First-principles data

At the r2SCAN+rVV10 level, C$_4$H$_{12}$Cl$_2$FeO$_4$ (space group P2$_1$/c, #14) shows a shear modulus G of 10.2 GPa, a Young's modulus of elasticity of 25.7 GPa, a Poisson ratio (ν) of 0.26, a D$_{calc}$ of 1.90 g/cm³, a bulk modulus of 14.9 GPa and a universal anisotropic index of 1.6. According to r2SCAN meta-GGA, ZrTa$_2$Nb$_2$ (space group R$\bar{3}$m, #166) has a shear modulus G of 34.9 GPa, a Young's modulus of elasticity of 97.5 GPa, a Poisson ratio (ν) of 0.40, a D$_{calc}$ of 11.2 g/cm³, a bulk modulus of 160 GPa and a universal anisotropic index of 0.20. According to r2SCAN meta-GGA, B1 LaN has a shear modulus G of 71.9 GPa, a Young's modulus of elasticity of 183 GPa, a Poisson ratio (ν) of 0.27, a D$_{calc}$ of 6.80 g/cm³, a bulk modulus of 132 GPa and a universal anisotropic index of 0.01. When LaN (Fm-3m) is measured, the density is 6.9 g/cm³ (cubic, theoretical) and the bulk modulus is 135.5 GPa (powder, high-pressure XRD). According to r2SCAN+U, Sm$_2$MnAlO$_6$ (space group P2$_1$/c, #14) has a shear modulus G of 93 GPa and a Young's modulus of elasticity of 237 GPa. According to r2SCAN meta-GGA, CdSc$_2$S$_4$ thiospinel has a shear modulus G of 27 GPa and a Young's modulus of elasticity of 72 GPa. According to r2SCAN meta-GGA, Ba$_4$Mn$_2$TiSnO$_{11}$ (space group P4$_2$/mmc, #131) has a shear modulus G of 82 GPa and a Young's modulus of elasticity of 207 GPa. According to r2SCAN meta-GGA, Pd$_3$CuSb$_8$ (space group R$\bar{3}$, #148) has a shear modulus G of 35.4 GPa, a Young's modulus of elasticity of 93.9 GPa, a Poisson ratio (ν) of 0.32, a D$_{calc}$ of 8.17 g/cm³, a bulk modulus of 89.1 GPa and a universal anisotropic index of 0.69. At the r2SCAN meta-GGA level, Y$_3$Rh$_2$Cu (space group P$\bar{3}$m1, #164) shows a shear modulus G of 39.8 GPa, a Young's modulus of elasticity of 106 GPa, a Poisson ratio (ν) of 0.33, a D$_{calc}$ of 7.35 g/cm³, a bulk modulus of 101 GPa and a universal anisotropic index of 0.11. At the r2SCAN meta-GGA level, MgZr$_3$O (space group Pm$\bar{3}$m, #221) shows a shear modulus G of 24.3 GPa, a Young's modulus of elasticity of 68.4 GPa, a Poisson ratio (ν) of 0.41, a D$_{calc}$ of 5.70 g/cm³, a bulk modulus of 123 GPa and a universal anisotropic index of 1.6. At the r2SCAN meta-GGA level, ScNiRhAl (space group F$\bar{4}$3m, #216) shows a shear modulus G of 30.9 GPa, a Young's modulus of elasticity of 87.0 GPa, a Poisson ratio (ν) of 0.41, a D$_{calc}$ of 6.79 g/cm³, a bulk modulus of 159 GPa and a universal anisotropic index of 16. At the r2SCAN meta-GGA level, HfNbMo$_6$ (space group Amm2, #38) shows a shear modulus G of 91.8 GPa, a Young's modulus of elasticity of 243 GPa, a Poisson ratio (ν) of 0.33, a D$_{calc}$ of 10.7 g/cm³, a bulk modulus of 233 GPa and a universal anisotropic index of 0.45. At the r2SCAN meta-GGA level, YBeSiBO6 (space group P-1) shows a shear modulus G of 112 GPa and a Young's modulus of elasticity of 271 GPa.